DFT results

Calculations on the hafnium self-interstitial in Hf2N2Se (P6_3/mmc) (at the allowed chemical potentials that minimize its formation energy) with r2SCAN with HSE06 band edges (remark: further charges may be stable) yield a defect formation energy at the valence band maximum (q = +4) of 1.41 eV, a defect formation energy at the valence band maximum (q = +3) of 1.98 eV and a defect formation energy at the valence band maximum (q = +2) of 2.89 eV.
Calculations on K2TlCuBr4 (Cmcm) with r2SCAN+rVV10 yield a DOS-weighted average of E − E_VBM over occupied Cu 3d states of -0.59 eV, an electron occupation of the 4p subshell per bromine atom of 5.6 and a DOS-weighted average of E − E_VBM over occupied Br 4p states of -2.74 eV.
With r2SCAN, we obtain for KUVO6 (P2_1/c) a Pugh ratio (K/G) of 1.88, a longitudinal speed of sound of 3.56 km s⁻¹, a shear wave velocity of 1.99 km s⁻¹, an average elastic wave velocity v_m of 2.21 km s⁻¹, a T_Debye of 262 K and a lower limit of lattice thermal conductivity of 0.66 W/mK.
With r2SCAN+rVV10 with HSE06 band edges, we obtain for fluorine substituting for tellurium in Ag2GeTe2S (Cmc2_1) (at the allowed chemical potentials that minimize its formation energy) a defect formation energy at the valence band maximum (q = +1) of 0.71 eV, a defect formation energy at the valence band maximum (q = 0) of 1.19 eV and a defect formation energy at the valence band maximum (q = -1) of 1.28 eV.
Calculations on Sc5Ni2Bi (I4/mcm) with r2SCAN yield a bulk modulus of 56 GPa.
With PET-MAD-S 1.6+D3(BJ) (machine-learned potential), we obtain for Ag2TiCl6 (R-3) a lowest zone-center optical phonon frequency (negative if imaginary) of 44.41 cm-1.
With r2SCAN, we obtain for BaLu2Si3O10 (P2_1/m) an elastic stiffness constant C46 of 21.1 GPa.
Calculations on TiTe5 (Cm) with r2SCAN+rVV10 shifted to the HSE06 gap yield a calculated offset of the absorption onset above the band gap of 0.31 eV, a direct absorption edge (α = 10 μm⁻¹) of 0.81 eV, an absorption coefficient at 589 nm from direct transitions of 61 per μm and an ideal solar cell efficiency for a 0.5 μm thick absorber with direct absorption only of 9.1 %.
Calculations on tristrontium dibismuthide (R-3) with HSE06 + SOC yield an undoped Seebeck coefficient at 300 K of 118 uV/K, an undoped Seebeck coefficient at 600 K of 74 uV/K and an undoped Seebeck coefficient at 900 K of 84 uV/K.
With r2SCAN+U, we obtain for Sr4CoNbO8 (Cmmm) (at a temperature of 600 K) a κ_L along a of 3.7 W/mK, a lattice thermal conductivity along the b axis of 2.9 W/mK and a κ_L along c of 3.6 W/mK.
With r2SCAN+rVV10, we obtain for CsK2InBr4 (P2/m) an E above hull of 53 meV atom⁻¹, a cohesive energy E_c of 3.04 eV/atom and a ρ_calc of 3.53 g/cm³.
With r2SCAN, we obtain for Ba3VO6 (Cmc21) a Pugh ratio (K/G) of 2.70, a longitudinal speed of sound of 4.02 km s⁻¹, a shear wave velocity of 2.00 km s⁻¹, an average elastic wave velocity v_m of 2.24 km s⁻¹, a T_Debye of 247 K and a lower limit of lattice thermal conductivity of 0.61 W/mK.
With PBE0, we obtain for the aluminum-aluminum pair (Al(Si)–Al(Si)) in disilicon dinitride oxide (Cmc2_1) a pair binding energy (Al(Si) (q = 0) + Al(Si) (q = +1) ⇌ (Al(Si)–Al(Si)) (q = +1), positive = bound) of 0.25 eV, a pair binding energy (Al(Si) (q = 0) + Al(Si) (q = 0) ⇌ (Al(Si)–Al(Si)) (q = 0), positive = bound) of 0.29 eV, a pair binding energy (Al(Si) (q = -1) + Al(Si) (q = 0) ⇌ (Al(Si)–Al(Si)) (q = -1), positive = bound) of 0.35 eV and a pair binding energy (Al(Si) (q = -1) + Al(Si) (q = -1) ⇌ (Al(Si)–Al(Si)) (q = -2), positive = bound) of -0.89 eV.
Calculations on the palladium(111)/lithiophosphate-structured lithium phosphate (110) interface with r2SCAN+rVV10 (remark: this method failed a lab check: a work of adhesion's change between two substrates) yield a W_sep of 0.65 J/m2, an interfacial work of adhesion (bounded above by 2γ of the metal) of 0.65 J/m2 and a contact angle of 131 °.
With r2SCAN, we obtain for K3Al4(PO4)2F9 (P2_1/m) an electric field gradient V_zz at P of 1.14 ×10²¹ V/m² and a η of the EFG at P of 0.23.
With r2SCAN, we obtain for neutral interstitial carbon in V6RhPd (Pm-3) (32-atom cell, μ_i = μ_i(pure element)) (remark: doubtful: two programs disagree under PBEsol) a defect formation energy of 1.12 eV.
When TaC (Fm-3m) is measured, the volume is 11.04 Å³/atom (diffraction). Calculations on tantalum carbide (P-62m) with r2SCAN+D3(BJ) yield a volume of 12.0 A^3/atom.
Calculations on C10H16N4O8P2 (P-1) with r2SCAN+rVV10 yield a calculated band gap of 2.22 eV.
With r2SCAN, we obtain for an Al12Si(100) slab (Im-3) (terminated by 4 Al over Al4Si) a surface relaxation Δz of the outer Al atoms (relative to the slab center, outward positive) of -0.13 Å.
Calculations on C40 tantalum digermanide with HSE12s yield a lowest zone-center optical phonon frequency (negative if imaginary) of 69.12 cm-1.
Calculations on W7Ru (C2/m) with PBEsol yield a DOS near E_F (about ±0.2 eV) of 0.733 states/eV per atom, a VRH shear modulus G of 145.2 GPa, a polycrystalline Young's modulus (Hill) of 378.5 GPa, a Poisson's ratio (Hill) of 0.304, a longitudinal wave speed c_L in a polycrystal of 5.255 km s⁻¹ and an aggregate shear-wave velocity V_S of 2.790 km s⁻¹.
Calculations on chromium aluminum carbide (0001) (P6_3/mmc) grown on Cu2CdGeTe4(110) (I-42m) with r2SCAN+rVV10 yield a shortest nearest-neighbor distance across the interface of 2.47 Å and an interface dipole of -0.0427 eV.
Calculations on Co2Al9(101) (P2_1/c) grown on tungsten disulfide (0001) (P6_3/mmc) with r2SCAN+rVV10 yield a shortest nearest-neighbor distance across the interface of 2.16 Å.
Calculations on HfTaC2 (R-3m) with r2SCAN yield an ε_1 at 633 nm of -0.19 and an imaginary part of the relative permittivity at 633 nm of 5.1.